rSCAN predicts that cubic ZnSe (+1% uniaxial strain along [001]) has a volume of 22.7 Å3/atom. As measured, unstrained ZnSe (F-43m) has a volume of 22.55 Å³/atom (diffraction).
PET-OMat-S (machine-learned potential) gives AlB2-type MgB2 (No. 191) (-1.6% biaxial strain in the (11-20) plane) a volume of 9.3 Å3/atom. Experimentally, unstrained MgB2 (P6/mmm) has a volume of 9.68 Å³/atom (diffraction).
PET-OMAD-S (machine-learned potential) predicts that tetragonal ZnF2 has a volume of 11.6 Å3/atom. In the lab, it shows a volume of 11.55 Å³/atom (diffraction).
r²SCAN gives Sc2TeO6 (No. 150) a volume of 11.8 Å3/atom.
GGA-PBEsol gives MoAg (No. 65) a volume of 15.7 Å3/atom.
r²SCAN predicts that Rh3Be5Si (Amm2) has a volume of 10.5 Å3/atom.
PET-OMAD-S (machine-learned potential) gives YP (No. 225) a volume of 22.0 Å3/atom. When YP (Fm-3m) is measured, the volume is 22.69 Å³/atom (diffraction).
r²SCAN predicts that NaMgBeF5 (No. 15) has a volume of 11.1 Å3/atom.
r²SCAN+U gives CsV2F6 (P63/mmc) a volume of 16.7 Å3/atom.
PET-MAD-S 1.6+D3(BJ) (machine-learned potential) predicts that ordered Cd0.25Mg0.75Se0.5S0.5 (No. 6) (2 + 2 superlattice) has a volume of 24.7 Å3/atom.
GGA-PBEsol predicts that Li2BeF4 (No. 227) has a volume of 8.3 Å3/atom. Measurements on Li2BeF4 (R-3) find a volume of 10.82 Å³/atom (diffraction).
PET-MAD-S 1.6 (machine-learned potential) gives fcc Ir (No. 225) (+3.6% uniaxial strain along [001]) a volume of 14.5 Å3/atom. Measurements on unstrained Ir (Fm-3m) find a volume of 14.15 Å³/atom (diffraction).
r²SCAN predicts that NaZnAs (No. 129) has a volume of 20.2 Å3/atom.
GGA-PBE gives MgMnNi2 (No. 225) a volume of 13.0 Å3/atom.
rev-vdW-DF2 predicts that Sc2PCl2 (No. 164) has a volume of 21.1 Å3/atom.
DFT-LDA gives sphalerite-type CdTe a volume of 33.2 Å3/atom. When it is measured, the volume is 34.01 Å³/atom (diffraction).